DFT results

Compound	Symmetry	System	Method	Remark	Result	expt.
WCl3Br	No. 12	iodine-for-bromine substitution, 1/6 substitution	HISS	doubtful	theoretical largest eigenvalue gap in the neighborhood of the Fermi level 1.369 eV	-
Pb3Zn2S2Te3	Cm	neutral Te vacancy (site 2 of 3), 30-atom cell	HSE06 hybrid DFT	-	theoretical largest eigenvalue gap in the neighborhood of the Fermi level 0.761 eV; theoretical ε(lowest unoccupied) − ε(highest occupied) 0.761 eV	-
CdIn2GeN4	No. 121	neutral missing nitrogen atom, 32-atom host supercell	HSE06 hybrid DFT	-	theoretical largest eigenvalue gap in the neighborhood of the Fermi level 1.645 eV; theoretical ε(lowest unoccupied) − ε(highest occupied) 0.000 eV	-
α-Zn3V2O8	-	bismuth-for-vanadium substitution, 1/4 substitution	revPBE0	-	theoretical largest eigenvalue gap in the neighborhood of the Fermi level 3.487 eV; theoretical ε(lowest unoccupied) − ε(highest occupied) 3.487 eV	undoped Zn3V2O8 (Cmce): band gap 2.96 eV (powder, UV-vis absorption edge with integrating sphere)